Simulation summary

ordered ZrI0.5Br1.5 (#187) was studied in r2SCAN+rVV10, where its theoretical density equals 5.76 g/cm³, its decomposition energy ΔEd (compound minus competing phases) equals 28 meV/atom and its cohesive energy equals 4.35 eV/atom. Within r2SCAN+rVV10, ordered PdBr0.4Cl1.6 (#8) is found to have a net magnetization of 0.00 μB/atom. Within PBEsol, rock-salt MgS (Fm-3m) is found to have a theoretical density of 2.697 g/cm³, a mean NN distance of 2.589 Å, a unit-cell parameter a of 5.178 Å and an avg. NN distance at the S site (6 neighbors) of 2.589 Å. When it is measured, the density is 2.68 g/cm³ (cubic, 298 K) and a = 5.19 Å (NaCl, 298 K). Al4CuPd (#123) was studied in r2SCAN, where its solar absorptivity of a planar surface equals 25 %, its plasmonic quality factor −ε1/ε2 at 633 nm equals 2.25, its 633 nm reflectivity equals 79 % and its daylight transmittance at a film thickness of 10 nm equals 56 %. Au3K3P2 (#166) was studied in an optimally tuned hybrid (PBE-based, with a spin-orbit correction), where its theoretical band gap indirectness (E_dir − Eg) from the optimally tuned hybrid equals 0.00 eV. Within r2SCAN, Pt3Co2La (#51) is found to have a formation energy per atom of -0.59 eV/atom. Mn5Cl8 (R-3m) was studied in r2SCAN+U+rVV10, where its formation energy per atom equals -1.40 eV/atom. monoclinic YLiO2 was studied in HSE06, of the electrons alone, at long wavelengths, where its birefringence Δn equals 0.026 and its refraction index equals 1.808. Ni8As (I4/mmm) was studied in PBE, where its formation energy per atom equals -0.06 eV/atom. NiHfGe (#216) was studied in PBE, where its c44 equals 86.87 GPa, its Poisson's ratio from the Hill-averaged bulk and shear moduli equals 0.257, its vL (polycrystal) equals 4.993 km/s, its transverse acoustic velocity vT in polycrystalline form equals 2.857 km/s and its θD from the mean sound velocity equals 369.2 K. Within r2SCAN, Pt3VMg2 (#123) is found to have a theoretical bandgap energy of 0.00 eV. Fe4KSe4 (#38) was studied in r2SCAN+rVV10, where its net magnetization equals 0.00 μB/atom. V3SbH4 (P4/mmm) was studied in r2SCAN, where its formation energy per atom equals -0.17 eV/atom. NaCl-type SrTe (at 2 GPa) was studied in MS2, where its harmonic mean of the directional hole effective masses equals 0.371 m_0. CaNi2Si2 (I4/mmm) was studied in PBEsol (remark: without LO-TO splitting), where its highest optical phonon frequency at Γ equals 362 1/cm. Cu2AgRbF6 (#125) was studied in r2SCAN, where its highest magnetic moment on any atom equals 0.73 μ_B, its spontaneous magnetization equals 0.00 T and its energy gain of the FM state over the most stable alternative spin configuration equals -53 meV per magnetic atom. SnS2 (#194) was studied in r2SCAN+rVV10, where its formation energy per atom equals -0.49 eV/atom. In experiments on SnS2 (P-3m1), the formation enthalpy is -154 kJ/mol (298 K). NiAs-type FeN (#194) was studied in r2SCAN, where its formation energy per atom equals 0.02 eV/atom. FeI2 (P-3m1) was studied in r2SCAN+U+rVV10, where its highest magnetic moment on any atom equals 3.65 μ_B, its spontaneous magnetization equals 0.00 T and its energy gain of the FM state over the most stable alternative spin configuration equals -2 meV per magnetic atom. Measurements on it find an ordered moment of 3.7 μB (CdI2 type, for Fe). rock-salt BaS (Fm-3m) was studied in MACE-MPA-0+D3(BJ) (machine-learned potential), where its mean atomic volume equals 32.8 Å3/atom. As measured, it has a volume of 32.58 Å³/atom (diffraction). NiAg3 (P-6m2) was studied in EAM (force field), where its minimum optical phonon frequency ω_min at the Γ point (imaginary modes negative) equals 53.19 1/cm. Within r2SCAN, LiSn2As2 (R-3m) is found to have an e-ph-limited resistivity at 300 K, minimised over current direction of 78.51 μΩ-cm, an electrical resistivity anisotropy ratio (max/min) of 1.20, a phonon-limited resistivity at 77 K from the Ziman formula (r2SCAN) of 18.10 μΩ-cm, a temperature coefficient of resistivity (TCR) due to electron-phonon scattering at 300 K, calculated with r2SCAN of 0.343 % per K, a Drude mean free time of electrons at 300 K from the r2SCAN functional of 5.3 fs and a r2SCAN plasma frequency of 3.32 eV. Within r2SCAN+rVV10, RbTl3S4 (P4/mcc) is found to have a shear elastic modulus of 15.6 GPa and an elastic modulus of 39.9 GPa. Within r2SCAN, AgCo2SeCl3 (P2221) is found to have a mean atomic volume of 25.7 Å3/atom.